- CuInTe2 (Pmn21), (100) surface, 11.0 Å film: HISS+SOC calculated minimum direct band gap 1.375 eV [experiment: bulk CuInTe2 (I-42d): band gap 0.96 eV]
- lithium osmium oxide LiOsO$_4$ (P2/c): DFT (r2SCAN) electronic DOS at the Fermi energy 0.31 per eV per atom
- a-Zr$_{0.8}$Y$_{0.2}$O$_{1.9}$–4H-SiC interface: r2SCAN with hybrid band edges (remark: a learned potential made the glass) valence band offset ΔE$_v$ (positive if lower in Zr$_{0.8}$Y$_{0.2}$O$_{1.9}$) 2.086 eV
- Al$_2$Se$_3$ (aluminum selenide) (Cc), (001)-plane biaxial strain: -2%: HISS average volume per atom 24 Å³ per atom [experiment: unstrained Al2Se3 (Cc): volume 24.63 Å³/atom (diffraction)]
- TlNiAsO$_4$ (R$\bar{3}$): hybrid DFT (HSE06) largest sphere-integrated Ni moment magnitude 1.73 Bohr magnetons
- strontium hafnium titanium oxide Sr$_2$HfTiO$_6$ (C2/m), vanadium on the titanium site, 1 out of 4: TASK total spin moment m$_s$ of the cell 1 Bohr magnetons, maximum spin magnetic moment on a single atom 1.043 Bohr magnetons
- calcium antimonide CaSb (P6$_3$/mmc), (10$\bar{1}$0) surface, 4.1 Å thick: hybrid DFT (HSE06) calculated E$_g$ 0.0 eV
- C$_{10}$H$_{11}$NO$_4$ (P$\bar{1}$): r2SCAN+rVV10 electron effective mass m* 19.00 m0